## Ag₃MoSe₄ [P4̄3m, #215], double counting: fixed, kelvin: 600
PBEsol+DMFT at 600 K with a fixed double counting results
share of the density of states projected onto magnetic ions at the poorer gap edge in dynamical mean-field theory (0 if there is no gap or a wide band sets it): 0.00 %

## GaMn₃N [P4/mmm, #123]
DFT (r2SCAN) results
remark: not the ground state
volume per atom: 12.5 Å^3/atom
experiment: GaMn3N (Pm-3m): volume = 11.85 Å³/atom (diffraction)

## 4H-SiC [P63mc], Ti on Si's site
DFT (r2SCAN) results
(0/−1) acceptor level above the valence band: 2.75 eV
experiment: SiC (4H, P63mc): defect level below the conduction band = 0.16 eV (single crystal, for Ti, ionized acceptor, cubic site)

## C28H12F2I2N4S12 [P-1]
r2SCAN+rVV10 results
magnetization: 0.012 T
spin polarization at E_F: -30 %